{"formula": "Li2RhO2F", "sg": "P-3m1", "xc": "HSE", "volume per atom [Å³/atom]": 9.1}
{"formula": "Pr8Ni4O17", "sg": "C2", "xc": "r²SCAN", "volume per atom [Å³/atom]": 12.7}
{"formula": "GaCsTe2", "sg": "C2/c, monoclinic", "experiment": "volume 38.40 Å³/atom (diffraction)", "xc": "r2SCAN+rVV10", "volume per atom [Å³/atom]": 38.9}
{"formula": "PtNbS2Se2", "sg": "Cm, monoclinic", "xc": "rev-vdW-DF2", "volume per atom [Å³/atom]": 20.4}
{"formula": "VMnO4", "sg": "Cmcm, orthorhombic", "xc": "r2SCAN+U+rVV10", "volume per atom [Å³/atom]": 11.6}
{"formula": "La12InSi5", "sg": "Immm", "xc": "r²SCAN", "volume per atom [Å³/atom]": 30.8}
{"formula": "Sc2SbAsO6", "sg": "R3m, rhombohedral", "case": "(10-10) in-plane biaxial strain of +1.6%", "xc": "GGA-PBEsol", "volume per atom [Å³/atom]": 14.7}
{"formula": "Ga5Cu2Ti", "sg": "I4/mmm, tetragonal", "xc": "GGA-PBEsol", "volume per atom [Å³/atom]": 14.2}
{"formula": "NaAlS2", "sg": "I-42d", "xc": "MS0", "volume per atom [Å³/atom]": 22.5}
{"formula": "Zr2NbGe2", "sg": "P4/mbm", "xc": "r²SCAN", "volume per atom [Å³/atom]": 18.5}
{"formula": "BaSr4Au", "sg": "C2/c", "xc": "r²SCAN", "volume per atom [Å³/atom]": 51.1}
{"formula": "U2LaRb3Te6", "sg": "C2/m, monoclinic", "xc": "r2SCAN+rVV10", "volume per atom [Å³/atom]": 39.5}